Calculated properties

| crystal | symmetry | system | theory | remark | result | measured |
|---|---|---|---|---|---|---|
| AsIF3 | Pc | - | r2SCAN+rVV10 | - | states at the Fermi level per eV per atom of its element (As 4s) 0.00; states at the Fermi level per eV per atom of its element (As 4p) 0.001; states at the Fermi level per eV per atom of its element (I 5p) 0.45; states at the Fermi level per eV per atom of its element (F 2p) 0.00 | - |
| Li8TaO6 | P-1 | - | DFT (r2SCAN) | - | gap slope with pressure -12.6 meV/GPa; calculated gap slope with log volume 1.34 eV; calculated least direct gap slope with log volume 1.17 eV; log moment slope with log volume 0.19; hydrostatic bulk modulus 106 GPa | - |
| Sc₃Ni₂IrAl₃ | P-62m | - | DFT (r2SCAN) | - | electrons per atom (filled shells, Sc 3d) 1.8; band centre from the Fermi level (filled shells, Sc 3d) -2.01 eV; electrons per atom (filled shells, Ni 3d) 8.9; band centre from the Fermi level (filled shells, Ni 3d) -2.02 eV; electrons per atom (filled shells, Ir 5d) 8.2; band centre from the Fermi level (filled shells, Ir 5d) -3.18 eV | - |
| Ba₂Pd₃Ga₄Ge | P-4m2 | - | DFT (r2SCAN) | - | absorption of a small sphere in water (400 to 700 nm) 25 μm²/μm³; absorption of a small sphere in water (700 to 1350 nm) 4.4 μm²/μm³ | - |
| Mn6NiRh | P4/mmm | - | DFT (r2SCAN) | - | elastic constant (C11) 171 GPa; elastic constant (C12) 81.2 GPa; elastic constant (C13) 90.7 GPa; elastic constant (C33) 168 GPa; elastic constant (C44) 108 GPa; elastic constant (C66) 115 GPa | - |
| C₆H₅O₇PSSn₂ | P-1 | - | r2SCAN+rVV10 | - | electrons per atom (filled shells, S 3p) 1.5; band centre from the valence band top (filled shells, S 3p) -7.04 eV | - |
| SrSc₄Ag₅ | P4/mmm | - | DFT (r2SCAN) | - | elastic constant (C11) 96.3 GPa; elastic constant (C12) 60.3 GPa; elastic constant (C13) 56.6 GPa; elastic constant (C33) 110 GPa; elastic constant (C44) 30.8 GPa; elastic constant (C66) 41.1 GPa | - |
| β-MnO₂ | - | - | r2SCAN+U | - | rms displacement at 298 K (Mn, c) 0.046 Å; rms displacement at 298 K (Mn, perpendicular to c) 0.051 Å; rms displacement at 298 K (O, c) 0.057 Å; rms displacement at 298 K (O, perpendicular to c) 0.070 Å | - |
| Zr₄CoZn | P4/mcc | - | DFT (r2SCAN) | - | states at the Fermi level 1.31 per eV per atom | - |
| TiPtCu | P4/nmm | - | hybrid DFT (HSE06) | - | lowest optical phonon at the zone centre (negative if imaginary) 95.34 cm⁻¹ | - |
| Ba3Nb2VO9 | P-3m1 | - | hybrid DFT (HSE06) | - | sizes of the largest moments within atomic spheres (V) 2.05 μB | - |
| (10-10)-oriented NaAcPo₂ surface | R-3m | 8.3 Å film | hybrid DFT (HSE06) | - | surface energy 0.59 J/m² | - |
| Si₄₂.₈₆N₅₇.₁₄ glass (at.%) | - | substitutional Bi on the Si site (BiSi) | hybrid DFT (HSE06) | this method missed its lab check in oxides; a learned potential made the glass; only 2 of 6 sites gave a value | standard deviation over sites of the vertical level above valence band (charge -2 to -1) 0.05 eV | - |
| Ba₂Ga₃Al₄Sn | P-4m2 | 119Sn Mössbauer spectroscopy | DFT (r2SCAN) | - | isomer shift against CaSnO3 or SnO2 (Sn) 2.09 mm/s; quadrupole splitting (Sn) 1.20 mm/s; field gradient Vzz (Sn) -14.4 ×10²¹ V/m²; field gradient's asymmetry (Sn) 0.00 | - |
| Cs₂OsCl₂F₄ | Fmmm | - | hybrid DFT (HSE06) | - | calculated band gap 1.98 eV | - |
| amorphous Ti0.6Be0.4O1.6 on GaN | - | - | r2SCAN with hybrid band edges | a learned potential made the glass | hole barrier 1.095 eV | - |
| Sb₀.₅Bi₀.₅O₂ | C2/c | randomly mixed alloy | hybrid DFT (HSE06) | - | calculated band gap with spin-orbit coupling 2.18 eV | - |
| film of strontium bismuth tantalate (100) [Cmc2₁] on zirconia(001) [P4₂/nmc] | - | - | r2SCAN+rVV10 with HSE06 band edges | - | valence offset (film less substrate) 0.38 eV; conduction offset (film less substrate) -1.58 eV | - |
| CaTi₄O₈ | C2/m | - | r2SCAN+U | - | energy above hull 94 meV/atom; density 3.45 g/cm³ | - |
| ZnV₂O₆ | Amm2 | at 8 GPa | DFT (r2SCAN) | - | calculated smallest direct gap 1.910 eV | ZnV2O6 (C2/m) at ambient pressure: smallest direct gap = 2.6 eV (powder, diffuse reflectance) |
| La3Rh4Ga2Si2 | Immm | - | DFT (r2SCAN) | - | field gradient Vzz (Ga) 4.27 ×10²¹ V/m²; field gradient's asymmetry (Ga) 0.60; quadrupole coupling size (Ga) 17.6 MHz; highest NQR line (Ga) 9.33 MHz; field gradient Vzz (Si) -2.21 ×10²¹ V/m²; field gradient's asymmetry (Si) 0.16 | - |
| 51ZnO·20.3Ga₂O₃·10.5In₂O₃·18.3SnO₂ glass | - | - | DFT (r2SCAN) | a learned potential made the glass | static dielectric constant 14.982 | - |
| KZn₂AcF₈ | I-4 | - | DFT (r2SCAN) | - | r2SCAN gap without the coupling 5.87 eV | - |
| GdCl3·6H2O | P2/c | - | r2SCAN+rVV10 | - | mean Bader charge (Gd) 2.28 e; mean Bader charge (O) -1.25 e; mean Bader charge (H) 0.62 e; mean Bader charge (Cl) -0.74 e | - |